Calculated properties

Compound	Symmetry	Case	expt.	Functional	Remark	net magnetic moment μ [μ_B/atom]
V6BaO11	P63/mmc	-	-	HSE	-	0.6
SnCo2Ni5	I4/mmm	-	-	optB88-vdW	-	0.6
9R-barium ruthenate	R-3m	-	BaRuO3 (3C cubic perovskite, Pm-3m): saturation moment per atom 0.16 μB	r2SCAN+D3	-	0.1
Y2CaSr	P4mm	-	-	r²SCAN	-	0.1
Mn2La5B6	R-3m	-	-	r²SCAN	-	0.0
Al2GaN3	Imm2	-	-	r²SCAN	-	0.0
CoTa	Pm-3m	-2% isotropic strain within the (001) plane	-	DFT-LDA	not the ground state	0.0
Cd3HgS4	P-43m	-	-	r2SCAN+rVV10	-	0.0
Ga3NiCo2	P-3m1	-	-	r²SCAN	-	0.0
NbV26N27	P-6m2	-	-	r²SCAN	-	0.0
Mn9Cu6O20	C2/m	-	-	r2SCAN+U	-	0.8
Pt9NiZr2	P4/mmm	-	-	r²SCAN	-	0.0
Sn8Fe7	P2/m	-	-	r²SCAN	-	1.1
Cr5AlSe8	F-43m	-	-	r²SCAN	-	1.2
Co2RhPd12	C2/m	-	-	HISS	doubtful: the cells may be in different spin or electronic states, so their differences needn't come from the stated change	0.7
LiMnO5P	P-1	-	-	r2SCAN+U	-	0.0
tetragonal strontium nickel tungstate	-	-	-	r2SCAN+U	-	0.0
Os2FeK3O9	P-3m1	-	-	r2SCAN+U	-	0.0
AmI2·2H2O	C2/c	-	-	r²SCAN	-	0.8
Co2GdB2	I4/mmm	-	saturation moment per atom 1.4 μB (single crystal)	r²SCAN	-	1.4
Zn15Mn2Sc2	R-3m	-	-	r²SCAN	-	0.0
SnFeMn2	F-43m	-	SnFeMn2 (alloy, P63/mmc): saturation moment per atom 1.045 μB (5 K, neutron powder diffraction)	MS-B86bl	-	2.2
Mn13Si3	P4mm	-	-	r²SCAN	the magnetic order is undecided	0.0
InCo2Fe2	R-3m	-	-	r²SCAN	-	1.8
HgMnRb2Cl6	Fm-3m	-	-	HISS	not the ground state	0.5
MnBiCl6	C2	-	-	r2SCAN+U+rVV10	-	0.5
Pa3CrBa4O12	Im-3m	-	-	r²SCAN	-	0.1
Mo2EuLiO8	P2/c	-	-	r²SCAN	-	0.5
CaAl9Sn5	P3	-	-	r²SCAN	-	0.0
RbPuS2O8	P2/c	-	-	r2SCAN+U	-	0.0
Ni3Ir(110) surface	P4/mmm	thickness t = 9.2 Å	-	r²SCAN	-	0.8
CaLaTiO4	Aem2	-	-	r2SCAN+U	-	0.0